Computed values

## HgBeF4 [I41/a]
DFT-r2SCAN results
density: 7.07 g/cm³
energy above competing phases: 8 meV/atom
cohesive energy: 3.85 eV/atom

## yttrium niobium oxide (YNbO4) [P-4m2], at a pressure of 12 GPa
HSE06@PBE results
calculated smallest direct gap: 4.220 eV
experimental value: YNbO4 (C2/c): optical gap = 4.4 eV (at an unstated temperature, from Tauc plots of transmittance, on a single crystal)

## La2MnVO6 [R-3]
r2SCAN+rVV10 results
density: 6.57 g/cm³
energy above competing phases: 30 meV/atom
cohesive energy: 6.58 eV/atom
states at Fermi level: 0.04 per eV per atom

## Nb4AlGeC2 [P-6m2]
DFT-r2SCAN results
density: 7.11 g/cm³
energy above competing phases: 42 meV/atom
cohesive energy: 6.64 eV/atom
states at Fermi level: 0.31 per eV per atom

## barium strontium tantalum oxide (Ba3SrTa2O9) [P-3m1]
DFT-r2SCAN results
density: 7.16 g/cm³
energy above competing phases: -29 meV/atom
cohesive energy: 6.57 eV/atom

## Ge:Ga ([Ga] = 10^20.08 cm⁻³) grown at 825 °C
HSE (25% exact exchange in Si, 33% in Ge) results
acceptor level: 0.00983 eV

## Li2BeF4 [Fd-3m]
DFT-HSE06 results
calculated least direct gap: 11.42 eV
density: 2.81 g/cm³
energy above competing phases: 47 meV/atom

## InAl2PAs2 [Imm2], +2.4% biaxial strain in the (010) plane
DFT-PBE results
remark: doubtful
static dielectric constant: 13.5

## tantalum molybdenum nitride (TaMoN) [R3m]
DFT (LDA) results
calculated band gap: 0.00 eV

## magnesium zinc oxide (Mg5ZnO6) [Cmmm], (010) facet, film thickness 6.3 Å
DFT-r2SCAN results
mean distance to the nearest neighbour: 2.091 Å
distance between the film's outermost nuclei: 4.355 Å
shortest distance between two atoms: 2.078 Å

## CrB-type ScSi
DFT-PBEsol results
bulk modulus: 108 GPa

## ThCl2F2 [C2/m]
DFT-r2SCAN results
density: 5.12 g/cm³
energy above competing phases: 33 meV/atom
cohesive energy: 5.50 eV/atom

## MgAuGe [F-43m]
r2SCAN with spin-orbit coupling results
mean spin splitting at the Fermi level in r2SCAN: 206 meV

## KNaCaPb [F-43m]
DFT-HSE06 results
calculated least direct gap: 0.49 eV

## LiCN [P4/nmm]
rev-vdW-DF2 results
net magnetic moment: 0.00 μB/atom

## Mo4PtB4 [P-4m2]
DFT-PBE results
bulk modulus: 294 GPa